Computed values

Compound	Space group	Case	experiment	Theory	Result
GeSe	No. 139	-	-	DFT-LDA	density of electronic states g(E) within roughly 0.2 eV on either side of the Fermi level 0.076 states/eV per atom
Cd$_5$S$_3$SeTe	No. 160	-	-	WC	density of electronic states g(E) within roughly 0.2 eV on either side of the Fermi level 0.144 states/eV per atom
Ba$_2$HfTaO$_6$	No. 123	-	-	GGA-PBEsol	density of electronic states g(E) within roughly 0.2 eV on either side of the Fermi level 0.226 states/eV per atom
rutile-type WO$_2$	-	-	-	HSEsol+SOC	density of electronic states g(E) within roughly 0.2 eV on either side of the Fermi level 0.167 states/eV per atom
TiSiSb	-	(100) surface slab, about 9 Å thick (on the ordered crystal's own axes), with Zr for the outermost Ti	-	HSE06 hybrid DFT	density of electronic states g(E) within roughly 0.2 eV on either side of the Fermi level 0.506 states/eV per atom
Ti$_3$N$_2$	No. 160	-	-	r2SCAN meta-GGA	density of electronic states g(E) within roughly 0.2 eV on either side of the Fermi level 0.628 states/eV per atom; Drude plasma energy ħω_p averaged over directions 2.635 eV; ħω_p,ab 2.563 eV; c-axis unscreened plasma energy 2.774 eV; direction-averaged ρλ 19.00 10⁻¹⁶ Ω m²; product of resistivity and electron mean free path in the ab plane 20.64 10⁻¹⁶ Ω m²
PdCu$_4$	No. 87	-	-	HSE06 hybrid DFT	density of electronic states g(E) within roughly 0.2 eV on either side of the Fermi level 0.245 states/eV per atom
GaAl$_2$PBi$_2$	No. 156	-	-	r2SCAN meta-GGA	density of electronic states g(E) within roughly 0.2 eV on either side of the Fermi level 0.075 states/eV per atom
Ti$_3$Cu$_4$	No. 139	+0.5% uniaxial strain along [001]	unstrained Ti3Cu4 (I4/mmm): ordered moment 0.17 μB (single crystal, for Ti, 5 K, single-crystal neutron diffraction)	GGA-PBEsol	density of electronic states g(E) within roughly 0.2 eV on either side of the Fermi level 0.534 states/eV per atom; spin polarization near E$_F$ 2.91 %; largest single-site spin moment (m$_{max}$) 0.257 μB; strain energy per atom 0.177 meV per atom; uniaxial tensile stress (negative in compression) 0.733 GPa
TiIr	No. 123	-	-	DFT-LDA	density of electronic states g(E) within roughly 0.2 eV on either side of the Fermi level 0.979 states/eV per atom; average Fermi velocity 4.437 10⁵ m/s